[LDA] Pd7Pt4Rh (#164): average DOS within approximately ±0.4 eV of the Fermi level = 1.687 states/eV per atom
[PET-MAD-S 1.6 (machine-learned potential)] Ta2MoN3 (Pmc21): min. optical phonon freq. at Γ (imag. as negative) = 88.03 cm^-1
[r²SCAN] ordered NaBeP0.5As0.5 (#187): electron band mass = 0.55 m₀
[r²SCAN+rVV10] AgAsNa2Se4 (#82): mean Bader basin volume V_Bader of Na = 10.8 Å^3, mean Bader basin volume V_Bader of Ag = 24.5 Å^3, mean Bader basin volume V_Bader of As = 17.4 Å^3, mean Bader basin volume V_Bader of Se = 35.8 Å^3
[r²SCAN] LaMgSn (P63/mmc): La 5d electron count per atom (filled states) = 2.5, La 5d-band center vs. EF (occupied states) = -1.87 eV, La 4f electron count per atom (filled states) = 0.1, La 4f-band center vs. EF (occupied states) = -1.47 eV, Sn 5s electron count per atom (filled states) = 1.5, Sn 5s-band center vs. EF (occupied states) = -7.69 eV
[vdW-DF-cx] TlCl2Br (Cm), sheet, 1 layer (remark: doubtful): CBM depth below vacuum = 5.25 eV
[r²SCAN] MnPd4Pt (#65): compression modulus = 183 GPa
[r²SCAN+rVV10] HfTe3 (#11): compression modulus = 36 GPa [experiment: bulk modulus = 45.3 GPa (295 K, high-pressure synchrotron powder diffraction)]